crystal; space group; case; theory; remark; result; experimental value
2H-tantalum disulphide; -; -1.2% uniaxial deformation along [1-100]; r2SCAN+D3(BJ); -; "lattice constant a 3.293 Å; c-axis length 12.11 Å; ρ 7.098 g/cc; average nearest-neighbour interatomic distance 2.455 Å; shortest S nearest-neighbour distance 2.455 Å; longest S–neighbour distance in the first coordination sphere 2.466 Å"; "unstrained TaS2 (2s, P63/mmc): a = 3.315, c = 12.1 Å; unstrained TaS2 (hexagonal, P63/mmc): density 6.86 g/cm³"
MnCuRbTe2; I-4m2, tetragonal; +1.2% uniaxial deformation along [001]; HSE; -; "lattice constant a 4.402 Å; c-axis length 15.62 Å; ρ 5.039 g/cc; average nearest-neighbour interatomic distance 2.966 Å; shortest Mn nearest-neighbour distance 2.745 Å; longest Mn–neighbour distance in the first coordination sphere 3.113 Å"; -
Fe3B4; Immm; Ga substituting for B (9-fold site), 1 in 20; r²SCAN; -; "lattice constant a 2.926 Å; unit-cell parameter b 3.004 Å; c-axis length 12.88 Å; mean dopant-site bond length (CN = 2) 2.038 Å; per-atom volume change ΔV/V0 4.466 %"; -
GeSi5C5Sn; P3m1, trigonal; (0001) plane strained biaxially by +0.8%; r²SCAN; -; "lattice constant a 3.269 Å; c-axis length 16.56 Å; ρ 4.245 g/cc; average nearest-neighbour interatomic distance 1.945 Å; shortest C nearest-neighbour distance 1.835 Å; longest C–neighbour distance in the first coordination sphere 2.199 Å"; -
CaCl2-type calcium dibromide; Pnnm, orthorhombic; -; r2SCAN+rVV10; -; "lattice constant a 6.497 Å; unit-cell parameter b 6.896 Å; c-axis length 4.299 Å"; a = 6.584, b = 6.871, c = 4.342 Å (diffraction, on the paper's own axes)
Fe3H4O2F8; C2/m; -; r²SCAN; not the ground state; "lattice constant a 7.527 Å; unit-cell parameter b 7.371 Å; c-axis length 7.382 Å"; -
spinel-type dipotassium tetracyanozincate; -; -; vdW-DF3-opt2; -; lattice constant a 12.437 Å; a = 12.54 Å (spinel)
AlGa3In2As6; Pmm2, orthorhombic; -; r²SCAN; -; "lattice constant a 4.105 Å; unit-cell parameter b 12.34 Å; c-axis length 5.826 Å; ρ 5.152 g/cc; average nearest-neighbour interatomic distance 2.488 Å"; -
Cs3MnH5; I4/mcm; Rb substituting for Cs (8-fold site), 1 in 12; HSE; -; "lattice constant a 8.353 Å; c-axis length 12.62 Å; mean dopant-site bond length (CN = 8) 3.130 Å; per-atom volume change ΔV/V0 -1.151 %"; -
Sc2CdS4 thiospinel; -; -; PBE+D3; -; lattice constant a 10.691 Å; a = 10.733 Å (spinel)
TaTlS3; Pnma, orthorhombic; -; revTPSS; -; "lattice constant a 9.260 Å; unit-cell parameter b 3.479 Å; c-axis length 14.322 Å"; a = 9.228, b = 3.503, c = 14.209 Å (diffraction, on the paper's own axes)
willemite (zinc orthosilicate); -; -; optB86b-vdW; -; "lattice constant a 14.017 Å; c-axis length 9.345 Å"; a = 13.94, c = 9.309 Å (willemite, phenacite type)
Na2MgH4S2O8; P-1; -; r2SCAN+D3(BJ); -; "lattice constant a 5.147 Å; unit-cell parameter b 5.758 Å"; -
Fe6Si; R-3m, rhombohedral; -; r²SCAN; -; "lattice constant a 4.022 Å; c-axis length 17.19 Å"; -
Mo3CAs; Cmcm, orthorhombic; (001) plane strained biaxially by +1%; r²SCAN; -; "lattice constant a 3.163 Å; unit-cell parameter b 11.05 Å; c-axis length 7.900 Å; ρ 9.016 g/cc; average nearest-neighbour interatomic distance 2.195 Å; shortest Mo nearest-neighbour distance 2.046 Å"; -
rutile tin(IV) oxide; -; Be_Sn defect, substitution level 1/8; r²SCAN; -; "lattice constant a 4.785 Å; c-axis length 3.149 Å; mean dopant-site bond length (CN = 6) 2.135 Å; per-atom volume change ΔV/V0 -1.057 %"; -